Computed values

| formula | space group | case | method | remark | result | measured |
|---|---|---|---|---|---|---|
| Ba₂BeP₂ | Ibam, orthorhombic | - | HSE06 hybrid DFT | - | calculated direct band gap 1.17 eV; bandgap calculated with spin–orbit coupling (SOC) 1.09 eV | - |
| beta-PtO₂ | - | - | HSE06 hybrid DFT | - | calculated direct band gap 2.18 eV; bandgap calculated with spin–orbit coupling (SOC) 2.05 eV; calculated smallest same-k valence-to-conduction gap with SOC 2.17 eV | PtO2 (P-3m1): band gap = 1.8 eV (nanostructure, quoted from Jin et al.) |
| Co5RhS8 | F-43m | - | r2SCAN meta-GGA | - | calculated direct band gap 0.35 eV | - |
| orthorhombic NaClO₄ | Cmcm, orthorhombic | - | HSE06 hybrid DFT | - | calculated direct band gap 8.24 eV | - |
| C₆H₁₄Mo₂N₂O₈S₄Zn | P2₁, monoclinic | - | HSE06 hybrid DFT | - | calculated direct band gap 3.68 eV; bandgap calculated with spin–orbit coupling (SOC) 3.66 eV | - |
| Sr₂Si₅N₈ | Pmn2₁, orthorhombic | on the r2SCAN structure | an optimally tuned hybrid with spin-orbit coupling | - | calculated direct band gap 5.18 eV | optical gap = 4.4 eV (approximate, reflection spectrum) |
| KTl₂NpCl₈ | P2/m, monoclinic | - | HSE06 hybrid DFT | - | calculated direct band gap 0.52 eV | - |
| MnInCl2F | P4/mmm | - | r2SCAN+U | - | calculated direct band gap 2.13 eV | - |
| FeSbO₄ | P2/c, monoclinic | - | r2SCANh | - | calculated direct band gap 3.37 eV; ρ 5.47 g/cc; energy relative to the most stable decomposition products 63 meV/atom | FeSbO4 (rutile, P42/mnm): density = 6 g/cm³ (powder) |
| BaGaBi | P3m1 | - | r2SCAN+rVV10 | - | calculated direct band gap 0.63 eV; bandgap calculated with spin–orbit coupling (SOC) 0.00 eV | - |
| BaNdNpO₆ | P-31c, trigonal | - | HSE06 hybrid DFT | 4f levels left out | calculated direct band gap 3.21 eV; bandgap calculated with spin–orbit coupling (SOC) 2.84 eV; calculated smallest same-k valence-to-conduction gap with SOC 2.84 eV | - |
| C6H4Cl2O2S | P21/c | - | HSE06 hybrid DFT | - | calculated direct band gap 4.20 eV; bandgap calculated with spin–orbit coupling (SOC) 4.17 eV | - |